Computed values

Na₂Ca₂(CO₃)₃ (Amm2, #38) / PBE0 / enthalpy of formation -2.16 eV per atom
TaW₃ (Cmmm, #65) / LDA / enthalpy of formation -0.07 eV per atom
Ti3OS (Pnma), no spin / PBE / enthalpy of formation -1.61 eV per atom
MnPdSb (P4/nmm, #129) / r2SCAN / enthalpy of formation -0.40 eV per atom
CaMgBe₂Se₄ (I-4, #82) / HSE06 / enthalpy of formation -1.22 eV per atom
B-vanadium pentoxide (C2/c, #15) / r2SCAN / enthalpy of formation -2.43 eV per atom [measured: V2O5 (orthorhombic, Pmmn): formation enthalpy = -1551 kJ/mol (298 K)]
LaYCu2Te4 (C2/m) / HSEsol / enthalpy of formation -1.15 eV per atom
thortveitite-type indium disilicate / PBE / enthalpy of formation -2.22 eV per atom
Mo2RuCu (P4mm) / PBEsol / enthalpy of formation 0.22 eV per atom
LiZnAsO₄·H₂O (Pna2₁, #33) / r2SCAN / enthalpy of formation -1.54 eV per atom
MgHg₄S₅ (R3m, #160) / MACE-MPA-0 (machine-learned potential) / enthalpy of formation -0.39 eV per atom
NH3OF4 (R3) / r²SCAN+D4 / enthalpy of formation -1.27 eV per atom
L21 Co₂FeSi / r2SCAN / enthalpy of formation -0.42 eV per atom [measured: formation enthalpy = -154 kJ/mol, or -0.398 eV/atom (powder, 298 K, high-temperature direct synthesis calorimetry)]
CaNd₈S₉F₈ (I4/mmm, #139) / r2SCAN / enthalpy of formation -3.27 eV per atom
Na₂TiO₃ (C2/m, #12) / r2SCAN / enthalpy of formation -2.66 eV per atom [measured: Na2TiO3 (phase not stated): formation enthalpy = -1591.2 kJ/mol (298 K)]
ScBr3 (P63/mcm) / r²SCAN+rVV10 / enthalpy of formation -1.89 eV per atom [measured: ScBr3 (R-3): formation enthalpy = -743.1 kJ/mol (298 K)]
K₂VO(P₂O₇) (P4bm, #100) / r2SCAN / enthalpy of formation -2.53 eV per atom
Ta₂NiP (Pnma, #62) / r2SCAN / enthalpy of formation -0.76 eV per atom
Sr₃PbN (Pnma, #62) / r2SCAN / enthalpy of formation -0.76 eV per atom
Ba₃Mg₄Ge₄ (I4/mmm, #139) / r2SCAN / enthalpy of formation -0.60 eV per atom
calcium thioaluminate (CaAl₂S₄) (I-4, #82) / HSEsol / enthalpy of formation -1.54 eV per atom
Ce₃Ga₂B₁₂ (Cmmm, #65) / r2SCAN / enthalpy of formation -0.60 eV per atom
NiPtF₆ (P-31c, #163) / PBE / enthalpy of formation -1.48 eV per atom
LuMnGe (Pnma, #62) / r2SCAN / enthalpy of formation -0.67 eV per atom
ZrTiTe₂ (P-6m2, #187) / r²SCAN+rVV10 / enthalpy of formation -0.90 eV per atom
SmOs₃B₂ (P6/mmm, #191) / r2SCAN / enthalpy of formation -0.34 eV per atom
Ag2SrSnSe4 (I-42m) / HSE06 / enthalpy of formation -0.80 eV per atom
SrTlIn2 (P4/mmm) / r²SCAN+rVV10 / enthalpy of formation -0.36 eV per atom
KNaTa2O6 (R3m) / r2SCAN / enthalpy of formation -2.90 eV per atom
LiMoO₂ (R-3m, #166) / r²SCAN+U / enthalpy of formation -2.06 eV per atom
Hf₂Ni₂AlSb (R3m, #160) / r2SCAN / enthalpy of formation -0.70 eV per atom
NaBi(TeO₃)₂ (R3, #146) / r2SCAN / enthalpy of formation -1.24 eV per atom